DFT results

At the r2SCAN level, LiOsO<sub>2</sub>F<sub>2</sub> [P2<sub>1</sub>/c, No. 14] shows a volume of 11 Å³ per atom. According to r2SCAN with spin–orbit coupling, mobile electrons in K<sub>2</sub>CuTaSe<sub>4</sub> [Fddd, No. 70] has a Seebeck coefficient at 300 K (doping 1e+18 per cm³) of -662 μV/K, a Seebeck coefficient at 300 K (doping 1e+19 per cm³) of -464 μV/K, a Seebeck coefficient at 300 K (doping 1e+20 per cm³) of -268 μV/K and a Seebeck coefficient at 300 K (doping 1e+21 per cm³) of -90 μV/K. According to r2SCAN+U, CaCu<sub>3</sub>Mn<sub>2</sub>Ru<sub>2</sub>O<sub>12</sub> [C2/m, No. 12] has an energy of formation of -1.6 eV per atom. According to r2SCAN+U, BiCu<sub>3</sub>O<sub>4</sub> [Pm-3n, No. 223] has a field gradient's asymmetry (O) of 0.00, a quadrupole coupling size (O) of 1.69 MHz and a highest NQR line (O) of 0.506 MHz. At the DD-RSH-CAM level, O vacancy in KGeO(PO4) [Pna21] (site 4a at 0.23 0.55 0.69) shows a transition level above valence band (-1/-2) of 6.21 eV and a transition level below conduction band (-1/-2) of 2.05 eV. According to LDA, PtAgCuAl [Pmmm, No. 47] (+1.6% (001) biaxial strain) has a computed band gap of 0.0 eV. At the r2SCAN level, Cd3Be2Se4Te [Imm2] shows a mean electron mass of 0.16 electron masses. At the r2SCAN+D3(BJ) level, a 2D sheet of HfSnS<sub>4</sub> [Pmc2<sub>1</sub>, No. 26] (3 ML) shows a cleavage energy of 0.3 J/m². At the r2SCAN level, Ba<sub>2</sub>AuSi [Cmcm, No. 63] shows an absorption of a small sphere in water (400 to 700 nm) of 24 μm²/μm³ and an absorption of a small sphere in water (700 to 1350 nm) of 10 μm²/μm³. According to mTASK, alpha-GeSe [Pnma] (on the r2SCAN+rVV10 structure) has a computed band gap of 1.5 eV. In experiments on it, the band gap is 1.2 eV (optical). At the HSE06 level, PbPdBN [P4/nmm, No. 129] shows a density of states within about 0.2 eV of the Fermi level of 0.113 states/eV per atom. At the r2SCAN with HSE06 band edges level, the point defect Sr<sub>In</sub> in Sr<sub>2</sub>InTaO<sub>6</sub> [C2/m, No. 12] shows a zero phonon line (electron capture at charge 0) of 4.62 eV, a relaxation energy (electron capture at charge 0) of 1.50 eV, a mean phonon energy (electron capture at charge 0) of 53 meV, a lower bound on the Huang Rhys factor (electron capture at charge 0) of 28.2, a classical barrier to nonradiative capture (electron capture at charge 0) of 1.62 eV and an emission peak if radiative (electron capture at charge 0) of 3.12 eV. At the r2SCAN+rVV10 level, pilsenite (Bi<sub>4</sub>Te<sub>3</sub>) shows a rms displacement at 298 K (Bi, c) of 0.132 Å, a rms displacement at 298 K (Bi, perpendicular to c) of 0.113 Å, a rms displacement at 298 K (Te, c) of 0.111 Å and a rms displacement at 298 K (Te, perpendicular to c) of 0.103 Å. According to PBEsol, GeSe<sub>2</sub> [Pbcn, No. 60] has a volume of 23 Å³ per atom. According to optB88-vdW, BaIr [Pnma, No. 62] (remark: doubtful: it includes the strain energy of another functional's geometry) has an energy of formation of -0.3 eV per atom. At the r2SCAN+rVV10 with HSE06 band edges level, the point defect S<sub>F</sub> in Sn(PF<sub>6</sub>)F [P1, No. 1] (Wyckoff position 1a (0.03, 0.95, 0.43)) (remark: further charges may be stable) shows a transition level above valence band (+3/+2) of 1.08 eV, a transition level below conduction band (+3/+2) of 5.16 eV, a transition level above valence band (+2/+1) of 1.47 eV, a transition level below conduction band (+2/+1) of 4.77 eV, a transition level above valence band (+1/0) of 1.84 eV and a transition level below conduction band (+1/0) of 4.40 eV. At the DD-r2SCANH with spin-orbit coupling level, Ir<sub>4</sub>Si<sub>3</sub>As<sub>2</sub>Te<sub>3</sub> [Pc, No. 7] shows a computed band gap of 1.0 eV. According to r2SCAN+rVV10, SiC glass (2.86 g/cm3) (remark: a learned potential made the glass) has a Cahill-Pohl minimum thermal conductivity at 300 K of 1.6 W/(m K), a Cahill-Pohl minimum thermal conductivity at high temperature of 2.6 W/(m K), a longitudinal speed of sound of 10.6 km/s and a transverse speed of sound of 6.74 km/s. According to r2SCAN, LaPdPtIn [P-6m2, No. 187] has an electrons per atom (filled shells, La 5d) of 2.1, a band centre from the Fermi level (filled shells, La 5d) of -2.69 eV, an electrons per atom (filled shells, La 4f) of 0.2, a band centre from the Fermi level (filled shells, La 4f) of -2.39 eV, an electrons per atom (filled shells, Pd 4d) of 9.3 and a band centre from the Fermi level (filled shells, Pd 4d) of -3.09 eV. According to r2SCAN shifted to the HSE06 gap, Rb2PtO2 [I4/mmm] has a refractive index at 589 nm (across c) of 1.79 and a refractive index at 589 nm (along c) of 2.26. At the r2SCAN level, CdB<sub>2</sub>O<sub>2</sub>(OH)<sub>4</sub> [C2/c, No. 15] shows a r2SCAN gap without the coupling of 4.81 eV. At the r2SCAN level, Fe<sub>13</sub>Pt<sub>3</sub> [Amm2, No. 38] shows an elastic constant (C11) of 237 GPa, an elastic constant (C12) of 175 GPa, an elastic constant (C13) of 171 GPa, an elastic constant (C22) of 308 GPa, an elastic constant (C23) of 90.5 GPa and an elastic constant (C33) of 315 GPa. At the r2SCAN level, Co<sub>4</sub>PdGa<sub>5</sub> [P4/mmm, No. 123] shows a shear modulus of 76.7 GPa, a Young's modulus of 201 GPa, a Poisson ratio of 0.31, a density of 9.37 g/cm³, a hydrostatic bulk modulus of 178 GPa and a universal anisotropy index of 0.61. At the r2SCAN level, Cr<sub>3</sub>IrN [Pm-3m, No. 221] shows a net moment of 0.3 μB per atom.